tetragonal lithium oxide (Li₂O) in P4₂/mnm, tetragonal was studied in PET-MAD-S 1.6 (machine-learned potential), where its volume equals 9.3 Å³/atom. In experiments on Li2O (Fm-3m), the volume is 8.23 Å³/atom (diffraction).

cubic La₃SCl₃ in Pm3̄m, cubic was studied in r2SCAN+rVV10, where its volume equals 27.8 Å³/atom.

Within DFT (PBEsol), Ba2Ag2TiSe4S in Cm is found to have a volume of 24.3 Å³/atom.

Nb2PtTe6 in C2/m was studied in r2SCAN+rVV10, where its volume equals 27.3 Å³/atom.